DFT results

With TM, we obtain for K2PtSe2 in Cmc21 a computed lowest direct bandgap of 1.550 eV.

In the lab, MgHg2 (I4/mmm) shows a volume of 21.60 Å³/atom (diffraction). With r²SCAN, we obtain for MgHg2 in I4/mmm an average volume per atom of 21.7 Å3/atom.

Calculations on inverse spinel CuFe2O4 in Imma with r2SCAN+U yield an elastic constant C44 of 70.7 GPa, an elastic constant C55 of 70.3 GPa and an elastic constant C66 of 48.0 GPa.

Calculations on an In-on-Zn antisite (InZn) in cubic In2S4Zn with r2SCAN with HSE06 band edges yield a (0/+) defect level above the top of the valence band of 2.35 eV and a (0/+) defect level below the bottom of the conduction band of 0.01 eV.

Calculations on Pd2CrO6 in P-1 with r2SCAN+rVV10 shifted to the HSE06 gap yield a computed onset energy in excess of the band gap Eg of 0.66 eV, a direct absorption edge (α = 10 μm⁻¹) of 2.20 eV, a direct contribution to the absorption coefficient at 589 nm of 0.00 per μm and a theoretical maximum power conversion efficiency of a 0.5 μm thick solar cell from direct absorption of 12.1 %.

Experimentally, unstrained GaN (zincblende, F-43m) has a band gap of 3.3 eV (0 K). With PBEsol+D3(BJ), we obtain for zinc-blende GaN in F-43m (+2.4% biaxial strain in the (110) plane) a computed band gap Eg of 1.41 eV.

With r²SCAN, we obtain for Fr2GeO3 in C2/m an average volume per atom of 23.7 Å3/atom.

Calculations on Ba2F3I in P-3m1 with r2SCAN shifted to the HSE06 gap yield a direct absorption edge (α = 1 μm⁻¹) of 5.91 eV, a computed onset energy in excess of the band gap Eg of 0.01 eV, a direct absorption edge (α = 10 μm⁻¹) of 6.37 eV, a direct contribution to the absorption coefficient at 589 nm of 0.00 per μm and a theoretical maximum power conversion efficiency of a 0.5 μm thick solar cell from direct absorption of 0.0 %.

Calculations on Nb3O24P6Ta in R3 with r²SCAN yield a net spin moment of 0.06 μB/atom.

With r2SCAN with spin–orbit coupling, we obtain for tetragonal MnCuAs in P4/nmm a magnetic anisotropy constant K of -0.50 MJ/m³ and a magnetocrystalline anisotropy energy of -0.14 meV per magnetic atom.

With G0W0 from r2SCAN, we obtain for Br5Nb in P-1 (after r2SCAN+rVV10 structural relaxation) a computed min. direct gap of 3.05 eV.

With HSE06, we obtain for C4H5N3O5 in Cmc2_1 a computed band gap Eg of 3.71 eV.